Computed values

ZrUAcO$_6$ (P$\bar{3}$1c) / HSE06 hybrid DFT / sizes of the largest moments within atomic spheres (U): 0.88 μB
ZnPm$_6$Si$_2$S$_{14}$ (P3) / r2SCAN meta-GGA (remark: 4f levels left out) / energy above hull: 0.0 meV/atom / density: 4.73 g/cm³
2H-GaS, start: r²SCAN / G₀W₀@r2SCAN / least direct gap by G0W0 from r2SCAN: 3.25 eV / excess of the least direct gap over the band gap by G0W0 from r2SCAN: 0.22 eV; vs measured: smallest direct gap 2.92 eV (modulated reflectance at room temperature)
ZnHg$_2$CdTeS$_3$ (Amm2) / GAM / lowest optical phonon at the zone centre (negative if imaginary): 21.02 cm⁻¹
Pd4PtCu5 (P4/mmm) / r2SCAN meta-GGA / reflectance (450 nm): 57 % / reflectance (550 nm): 61 % / reflectance (633 nm): 63 % / reflectance (650 nm): 63 %
ZnBiF$_6$ (P$\bar{3}$1c) / r2SCAN meta-GGA / formation energy: -2.31 eV per atom
CoWZrSi$_2$ (I$\bar{4}$m2), (110) in-plane biaxial strain of +3% / r2SCAN meta-GGA / volume: 15.9 Å³ per atom
rutile MgF$_2$ (P4$_2$/mnm), self-trapped hole (STH) / r2SCAN meta-GGA / trapping energy: 1.42 eV / level above valence band: 3.57 eV / distortion energy: 2.15 eV / hopping barrier: 0.07 eV